First-principles data

When NaCuTa2N4 in P-3m1 is calculated with r²SCAN, the total (electronic + ionic) dielectric constant is 337.7. We ran PBEsol on rock-salt sodium fluoride in Fm-3m (+0.5% biaxial strain parallel to (001)) and found that its V/N is 12.6 Å³ per atom. In experiments on unstrained NaF (Fm-3m), the volume is 12.49 Å³/atom (341 K, diffraction). When barium aluminum germanide (Ba3Al4Ge4) in Immm is calculated with r2SCAN, from the optical spectrum, the plasma frequency of the conduction electrons is 3.73 eV. We ran PBE on lanthanum niobium oxide (La3NbO6) in R-3c and found that its theoretical density is 7.08 g/cm3, its formation energy ΔEcp relative to the most competing phases is 225 meV atom⁻¹, its cohesive energy of the solid is 6.82 eV per atom and its N(EF) is 0.26 per eV per atom. When scandium iridium silicide (ScIr2Si2) in P4/nmm is calculated with r²SCAN, the bulk modulus B is 203 GPa. When PtS2Se2Zr in P-3m1 is calculated with HSE06, the computed smallest direct gap is 1.35 eV. When rubidium copper gold telluride (RbCuAu2Te2) in Cmme is calculated with r2SCAN+rVV10, the heat of formation is -0.36 eV per atom. We ran GFN1-xTB (tight binding) on diamond (carbon) (-1% biaxial strain parallel to (001)) and found that its V/N is 5.5 Å³ per atom. As measured, unstrained C (Fd-3m) has a volume of 5.67 Å³/atom (283 K, diffraction). We ran r²SCAN on LiB3O5 (LBO) in P1 and found that its theoretical density is 2.73 g/cm3 and its cohesive energy of the solid is 6.33 eV per atom. In the lab, LiB3O5 (Pna21) shows a density of 2.474 g/cm³ (single crystal). When TiCuAl intermetallic in F-43m is calculated with r²SCAN (remark: doubtful: the gap is so narrow that the bands may be crossed or inverted), the computed direct band gap is 0.132 eV. We ran PBEsol on alpha-molybdenum diboride and found that its softest optical mode frequency at q = 0 (negative if unstable) is 296.4 cm-1. When diamond cubic Si in Fd-3m is calculated with r²SCAN, the G_VRH is 69.19 GPa, the Hill-averaged Young's modulus is 167.9 GPa, the c11 is 168.6 GPa, the c12 is 62.01 GPa, the c44 is 82.40 GPa and the Voigt-Reuss-Hill Poisson ratio ν_VRH is 0.213. Experimentally, it has a shear modulus of 65.97 GPa (298 K), a Young's modulus of 162 GPa, a C11 of 166 GPa (single crystal, 300 K), a C12 of 63.9 GPa (diamond cubic, single crystal, 300 K, picosecond acoustics phonon imaging), a C44 of 79.2 GPa (diamond, single crystal) and a Poisson's ratio of 0.28 (298 K). We ran r2SCAN+U+rVV10 on MoCl3 (molybdenum(III) chloride) in R32 and found that its magnetic moment per atom is 0.00 μB per atom. When V3Ru3Si2 in R32 is calculated with r2SCAN+rVV10, the heat of formation is -0.55 eV per atom. When Mg2Pd5CdPb2 intermetallic in R3m is calculated with r²SCAN, the heat of formation is -0.46 eV per atom. We ran LDA on Heusler HfNi2Al in Fm-3m and found that its V/N is 13.3 Å³ per atom. When a sheet of MoReS4 in C2/m (1 layer) is calculated with PBE+D3(BJ), the cleaving energy is 0.59 J/m². We ran PBE on barium platinum silicide (BaPtSi3) in I4mm and found that its V/N is 19.9 Å³ per atom. We ran PW91 on CuPt intermetallic in P-6m2 (remark: doubtful) and found that its density of states within about 0.2 eV of the Fermi energy is 0.408 states/eV per atom. When Cl5Mg4P in C2/m (start: r²SCAN) is calculated with G0W0 from r2SCAN, the smallest vertical quasi-particle gap at the G₀W₀ level with an r²SCAN reference is 3.95 eV and the minimum direct gap minus fundamental gap from G0W0 on top of r2SCAN is 0.00 eV. We ran PBEsol with the coupling to phonons on HfTiN2 in R-3m and found that its γ is 6.07 mJ/(mol K²). When Li5Mg3 intermetallic in Cmmm is calculated with PET-OMAD-S (machine-learned potential), the heat of formation is -0.04 eV per atom. We ran MS2 on a sheet of Al3In2GaSe6 (remark: doubtful) and found that its valence band maximum below the vacuum level is 5.98 eV. We ran r2SCAN+U on potassium manganese vanadium oxide (KMnVO4) in Cmcm and found that its magnetic moment per atom is 0.00 μB per atom. We ran r²SCAN on Cs2CrTiCl6 in C2/m (remark: the magnetic order is undecided) and found that its largest atomic magnetic moment is 3.35 μ_B, its net magnetization is 0.00 T and its FM stabilisation energy against the most favourable competing order is -106 meV per magnetic atom. When Al2AsGaSb2 in I-4m2 is calculated with PET-OMAD-S+D3(BJ) (machine-learned potential) (remark: without LO-TO splitting), the maximum zone-center phonon frequency (no LO-TO splitting) is 353 cm-1. When perovskite CeFeO3 is calculated with r²SCAN, the theoretical density is 6.80 g/cm3, the formation energy ΔEcp relative to the most competing phases is 39 meV atom⁻¹ and the cohesive energy of the solid is 6.20 eV per atom. In the lab, it shows a density of 6.827 g/cm³ (perovskite, from unit-cell volume). When iron fluoride (Fe4F11) in P1 is calculated with r2SCAN+U, the computed energy gap is 0.54 eV. We ran PBE on AuCuSn2 intermetallic in P-3m1 and found that its V/N is 21.5 Å³ per atom. We ran r²SCAN on Mo2CuBe3 intermetallic in P63/mmc and found that its V/N is 10.9 Å³ per atom. We ran r²SCAN on AlB2-type vanadium diboride and found that its V/N is 7.8 Å³ per atom. As measured, it has a volume of 7.93 Å³/atom (295 K, diffraction). We ran the learned potential PET-OMATPES, at its own relaxed structure and not DFT's on CoAl2 in Fm-3m and found that its volume V after geometry optimisation with a machine-learned force field is 14.75 Å³ per atom, its ML-potential energy of formation for structures optimised with the same potential is -0.230 eV per atom and its MLIP energy above competing phases (MLIP-relaxed structures) is 225 meV atom⁻¹.